Simulation summary

compound & space group & case & method & remark & result & measured \\
\hline
orthorhombic CoFeTa$_{2}$ & Amm2 & - & r2SCAN meta-GGA & - & Curie-Weiss temperature θ$_{CW}$ -109 K & - \\
trigonal Cu$_{2}$BaGeS$_{4}$ & P3$_{1}$21 & - & Boltzmann equation in r2SCAN & - & Wigner coherence term as a fraction of the total lattice thermal conductivity at 300 K (r2SCAN, Boltzmann transport) 10.55 %; ratio of largest to smallest principal lattice thermal conductivity at 300 K from the phonon Boltzmann equation at the r²SCAN level 1.05; smallest principal value of the lattice thermal conductivity tensor at 300 K from the Boltzmann transport equation with r²SCAN 1.76 W/m·K; average relative linewidth ⟨Γ/ω⟩ at 300 K from the r2SCAN phonon Boltzmann equation 4.59 %; average lattice thermal conductivity at 300 K from the Boltzmann transport equation with r2SCAN 1.83 W/m·K & - \\
tetragonal lithium cyanamide & I4/mmm & P replacing N & r2SCAN with HSE06 band edges & - & transition level ε(0/+) measured from the VBM 1.12 eV; donor ionization energy (0/+) 3.77 eV & - \\
tetragonal Al$_{8}$Cu$_{4}$Dy & I4/mmm & - & r2SCAN meta-GGA & - & formation energy -0.34 eV per atom & - \\
cubic FeBa$_{2}$SbO$_{6}$ & Fm$\bar{3}$m & - & r2SCAN+U & - & zz component of the Ba electric-field-gradient tensor in its principal axis system -0.059 ×10²¹ V/m²; barium electric field gradient (EFG) asymmetry parameter 0.00; absolute value of the nuclear quadrupole coupling constant of barium 0.339 MHz; maximum barium nuclear quadrupole resonance (NQR) frequency 0.170 MHz; zz component of the Fe electric-field-gradient tensor in its principal axis system -0.069 ×10²¹ V/m²; iron electric field gradient (EFG) asymmetry parameter 0.00 & - \\
monoclinic Ag$_{5}$Cl$_{2}$F$_{3}$ & C2/m & - & HSE06 hybrid DFT & - & calculated energy band gap 1.71 eV & - \\
B1 potassium chloride & - & - & vdW-DF3-opt2 & - & modulus of elasticity in shear (isotropic) 10.9 GPa; E (polycrystalline average) 27.8 GPa; aggregate Poisson's ratio 0.274; second-order elastic constant C$_{11}$ 51.3 GPa; second-order elastic constant C$_{12}$ 5.1 GPa; second-order elastic constant C$_{13}$ 5.1 GPa & shear modulus = 9.51 GPa (isotropic average of measured elastic constants), Young's modulus = 24 GPa (single crystal, 298 K, forged), Poisson's ratio = 0.277 (isotropic average of measured elastic constants), C11 = 39.8 GPa (rock-salt, single crystal, 293 K), C12 = 6.9 GPa (cubic, single crystal, 298 K, adiabatic) \\
ZrTe(10$\bar{1}$0) contact to FeGa$_{3}$(001) & - & - & r2SCAN+rVV10 with HSE06 band edges & this method failed a lab check: a barrier's change between two metals on one substrate & Schottky barrier height for electrons 0.428 eV; Schottky barrier height for holes 0.493 eV & - \\
PbS(100) grown on SnO$_{2}$(100) & - & - & r2SCAN+rVV10 & - & work of separation per unit area 0.39 J m⁻²; smallest cross-interface atomic separation 2.59 Å; interfacial dipole energy -1.02 eV & - \\
tetragonal zinc antimonate & P4$_{2}$/mnm & - & HSE06+D3 & - & mean atomic volume 11.1 Å³ per atom & volume = 11.19 Å³/atom (diffraction) \\
monolayer MoSSe (Se side down) on HfN(100) & - & - & r2SCAN+rVV10 & - & ideal work of separation (unrelaxed) 1.18 J m⁻²; interfacial spacing 2.93 Å; contact work function 2.24 eV; change in E$_{vac}$ after adding the 2D layer 2.52 eV & - \\
tetragonal BeRh$_{5}$Mg$_{2}$B$_{2}$ & P4/mbm & hole carriers & r2SCAN+SOC & The undoped crystal's own electrons and holes change the coefficient by 10 μV/K or more up to 10²¹ per cm³ at 300 K, up to 10²¹ at 600 K and up to 10²¹ at 900 K, and the second set's often at heavier doping and lower temperature too. Those values hang on the overlap, and on giving electrons and holes the same relaxation time. r2SCAN can close a real gap & (PF/τ)_max (300 K) 0.072 ×10¹⁰ W/(m K² s); (PF/τ)_max (600 K) 0.62 ×10¹⁰ W/(m K² s); (PF/τ)_max (900 K) 2.1 ×10¹⁰ W/(m K² s) & - \\
MgO & Ibam & at 300 K & r2SCAN meta-GGA & - & phonon frequency below which 50% of the heat is carried 119 1/cm; phonon frequency below which 90% of the heat is carried 280 1/cm & - \\
trigonal ordered Zr$_{0.5}$Ti$_{1.5}$CS & P3m1 & - & DFT (PBEsol) & - & compression modulus 190 GPa & - \\
PbFe4As10O22 & P-1 & +0.5% biaxial strain in the (001) plane & rVV10 & not the ground state & mean atomic volume 15.2 Å³ per atom & unstrained PbFe4As10O22 (P-1): volume = 15.02 Å³/atom (diffraction) \\
orthorhombic Ga$_{2}$Rh$_{5}$Ge & Pbam & - & r2SCAN meta-GGA & - & Im ε$_{inter}$ at ħω = 3 eV 13; Im ε$_{inter}$ at ħω = 5 eV 7.6 & - \\